Computed values

formula; symmetry; case; method; remark; result; lab value
tetragonal NiCoFe₂; P4/mmm; (110)-oriented surface, 6.2 Å film; DFT (PBE); doubtful; mean density of states in a window of roughly ±0.2 eV centred on E_F 0.871 states/eV per atom; -
orthorhombic Li₂NaBrCl₂; Cmc2₁; -; DFT (r2SCAN); -; E_form -1.95 eV atom⁻¹; -
triclinic AuPb₂I₇; P-1; -; r2SCAN+rVV10; -; magnetic moment 0.00 μB per atom; -
LiCoF4; P21; -; DFT (r2SCAN); -; "maximum atomic magnetic moment μ_max 3.01 μB; spontaneous magnetization 0.00 T; magnetic energy difference ΔE = E_other − E_FM (lowest-energy other order) -76 meV per magnetic atom"; LiCoF4 (P21/c): ordered moment 3.62 μB (for Co, 2 K, neutron powder diffraction)
B2 AuYb; -; -; r2SCAN+rVV10; -; magnetic moment 0.00 μB per atom; -
trigonal Ni₂CoLi₅Si₄; P-3m1; -; DFT (r2SCAN); -; E_form -0.28 eV atom⁻¹; -
orthorhombic Li₂BN₂; Immm; -; DFT (r2SCAN); -; "maximum atomic magnetic moment μ_max 0.20 μB; spontaneous magnetization 0.00 T; magnetic energy difference ΔE = E_other − E_FM (lowest-energy other order) -37 meV per magnetic atom"; -
orthorhombic TaNBr₂; Imm2; (010)-oriented surface; r2SCAN+rVV10; -; surface ionization potential 5.13 eV; -